Calculated properties

* CrMoPt4 (space group P4/mmm): PBEsol+DMFT γ 21.744 mJ/(mol K²)
* Zr8Co2N (space group C2/m), +1.2% [010] uniaxial strain: PBEsol+DMFT γ 29.93 mJ/(mol K²)
* Y2HfN3 (space group I4/mmm): r2SCAN meta-GGA energy above the hull (EAH) 54 meV atom⁻¹, cohesive energy of the solid 6.75 eV per atom, total DOS at the Fermi energy 0.18 per eV per atom, Sommerfeld parameter γ from the bare DOS at E_F 2.52 mJ/(mol K²), theoretical density 8.18 g/cm^3, E_form (SOC) -1.923 eV per atom
* Ba2Cu3In (space group Fmmm): r2SCAN meta-GGA energy above the hull (EAH) 141 meV atom⁻¹, cohesive energy of the solid 3.10 eV per atom, total DOS at the Fermi energy 0.69 per eV per atom, Sommerfeld parameter γ from the bare DOS at E_F 9.72 mJ/(mol K²), theoretical density 5.77 g/cm^3
* C15 ThRu2: r2SCAN meta-GGA energy above the hull (EAH) 59 meV atom⁻¹, cohesive energy of the solid 6.48 eV per atom, total DOS at the Fermi energy 1.06 per eV per atom, Sommerfeld parameter γ from the bare DOS at E_F 7.50 mJ/(mol K²), theoretical density 12.94 g/cm^3, E_form (SOC) -0.317 eV per atom; vs observed: formation enthalpy = -86.69 kJ/mol (high-temperature direct synthesis calorimetry)
* V2Ag3Sb4 (space group P63/mmc): r2SCAN meta-GGA energy above the hull (EAH) 71 meV atom⁻¹, cohesive energy of the solid 3.18 eV per atom, total DOS at the Fermi energy 0.37 per eV per atom, Sommerfeld parameter γ from the bare DOS at E_F 7.92 mJ/(mol K²), theoretical density 7.92 g/cm^3, E_form (SOC) -0.056 eV per atom
* AgPd2Sn (space group P4/mmm): PBEsol+DMFT γ 3.896 mJ/(mol K²)
* MgTi2CrIr2Al2 (space group P-4m2): r2SCAN meta-GGA energy above the hull (EAH) 33 meV atom⁻¹, cohesive energy of the solid 5.20 eV per atom, total DOS at the Fermi energy 0.19 per eV per atom, Sommerfeld parameter γ from the bare DOS at E_F 3.52 mJ/(mol K²), theoretical density 8.72 g/cm^3, E_form (SOC) -0.692 eV per atom
* CaCo2Si2N (space group I4/mmm), (100) surface, 5.5 Å film: PBEsol+DMFT γ 20.304 mJ/(mol K²)
* Cu3SbTe4 (space group I-42m): r2SCAN+rVV10 energy above the hull (EAH) 28 meV atom⁻¹, cohesive energy of the solid 3.21 eV per atom, total DOS at the Fermi energy 0.25 per eV per atom, Sommerfeld parameter γ from the bare DOS at E_F 4.80 mJ/(mol K²), theoretical density 6.23 g/cm^3, E_form (SOC) -0.061 eV per atom
* Sr4CaGe3 (space group I4/mcm): r2SCAN meta-GGA energy above the hull (EAH) 12 meV atom⁻¹, cohesive energy of the solid 3.30 eV per atom, total DOS at the Fermi energy 0.10 per eV per atom, Sommerfeld parameter γ from the bare DOS at E_F 2.00 mJ/(mol K²), theoretical density 3.96 g/cm^3
* Sc6RhCu2 (space group Immm): r2SCAN meta-GGA energy above the hull (EAH) 37 meV atom⁻¹, cohesive energy of the solid 4.50 eV per atom, total DOS at the Fermi energy 0.78 per eV per atom, Sommerfeld parameter γ from the bare DOS at E_F 16.56 mJ/(mol K²), theoretical density 4.73 g/cm^3